Calculated properties

Compound; Symmetry; System; Method; Result; experimental value
LiMgSbO4; C2/m, #12; compare: mixture; DFT-LDA; "volume in the local-density approximation 10.11 Å³ per atom; LDA formation energy -2.260 eV/atom"; -
NiCu3; P4/mmm, #123; -; PET-OMat-S (machine-learned potential); heat of formation 0.01 eV/atom; -
GaBNAs; P-6m2, #187; +1% (0001) biaxial strain; r2SCAN+rVV10; atomic volume 16.3 Å³ per atom; -
CaGa; Cmcm, #63; -; DFT (PBEsol); "ρ 3.677 g/cm³; avg. NN distance rNN 2.885 Å; lattice parameter along the a axis 3.949 Å; length of lattice vector b 11.47 Å"; a = 4.193, b = 11.447, c = 4.385 Å (diffraction, on the paper's own axes)
C15 TaV2; Fd-3m; at 2 GPa; DFT (PBEsol); atomic volume 14.5 Å³ per atom; TaV2 (Fd-3m) at ambient pressure: volume = 15.29 Å³/atom (diffraction)
ScCd3; P6_3/mmc, #194; -; r2SCAN meta-GGA; electrical resistivity of a square nanowire 8 nm wide at room temperature (r2SCAN) 34.3 μΩ·cm; -
ordered CsIn0.5Al0.5F3; Fm-3m, #225; -; r2SCAN meta-GGA; static dielectric constant κ 13.4; -
LiScTiO4; P4322; -; r2SCAN meta-GGA; "ρ 3.45 g/cm³; cohesive energy per atom 6.38 eV/atom"; -
CuTa2Se5; Cmcm, #63; -; r2SCAN+rVV10, from the Fermi surface; mean plasma energy ħω_p 2.66 eV; -
Li2FePdO4; P2/m, #10; -; r2SCAN meta-GGA; formation energy with respect to competing phases 121 meV per atom; -
Cs4MnS4; P-1, #2; compare: mixture; LDA against the same mixture; LDA energy relative to the mixture of competing phases 51 meV per atom; -
LaRu2; P6/mmm, #191; -; DFT (PBEsol); "product of resistivity and electron mean free path in the ab plane 9.166 10⁻¹⁶ Ω m²; c-axis resistivity–mean free path product 17.12 10⁻¹⁶ Ω m²"; -
Sc2Rh5GaB2; P4/mbm, #127; -; PBEsol, Reuss's bound at 300 K; PBEsol Reuss bulk modulus KR at room temperature 207.4 GPa; -
BaMg4SiSb2; R-3m; -; r2SCAN meta-GGA; "ρ 3.73 g/cm³; formation energy with respect to competing phases 19 meV per atom; cohesive energy per atom 2.99 eV/atom"; -
TlBiBr4; Cmmm; -; GLLB-SC; hole effective mass (harmonic mean over directions) 0.560 m_e; -
Nb2Ni7Si5; I4/mmm, #139; -; r2SCAN meta-GGA; heat of formation -0.54 eV/atom; -
ThSiSe; I4/mmm, #139; -; r2SCAN meta-GGA; B0 95 GPa; -
HgSb2O6; P-31m, #162; -; r2SCAN meta-GGA; "ρ 7.50 g/cm³; formation energy with respect to competing phases -11 meV per atom; cohesive energy per atom 3.79 eV/atom"; -
kieserite-type MgSeO4·H2O; C2/c, #15; -; r2SCAN meta-GGA; B0 51 GPa; -
zinc-blende cadmium sulfide; -; -; r2SCANh; heat of formation -0.84 eV/atom; formation enthalpy = -148 kJ/mol (at 298 K, by oxide melt solution calorimetry)
K3CaHP2O8; C2/m, #12; -; r2SCAN meta-GGA; atomic volume 13.9 Å³ per atom; -
cubic perovskite BaMoO3; Pm-3m, #221; under 4 GPa; r2SCAN meta-GGA; lowest zone-centre optic mode frequency (negative when imaginary) 151.3 cm^-1; -
Hf3Pt3Si2; Cmcm; -; DFT (PBE); atomic volume 17.5 Å³ per atom; -
Cs2UI4Br2; I4/mmm, #139; -; r2SCAN+rVV10; heat of formation -1.58 eV/atom; -